HSE predicts that NaAlVCl6 (P-31c) has a calculated energy gap of 4.29 eV.
As measured, LiSi2N3 (Cmc21) has a band gap of 6.4 eV (powder). HSE gives orthorhombic LiSi₂N₃ (#36) a calculated energy gap of 6.50 eV.
HSE gives Sc4SiN2S (P-6m2) a calculated energy gap of 0.00 eV.
GGA-PBEsol predicts that monoclinic Fr₂Tl₂I₃Br (#6) (uniaxially strained by -2% along [001]) has a calculated energy gap of 2.69 eV.
r2SCAN+rVV10 predicts that Cu2HgSiTe3Se (Cm) has a calculated energy gap of 0.14 eV.
HSE gives tetragonal manganese gallium silicide MnGaSi (#139) a calculated energy gap of 0.00 eV.
In experiments on BiSiTe3 (R-3), the band gap is 0.25 eV (infrared absorption edge). HSE predicts that BiSiTe3 (R-3) has a calculated energy gap of 1.24 eV.
HSE predicts that K6HgSe4 (P63mc) has a calculated energy gap of 2.25 eV.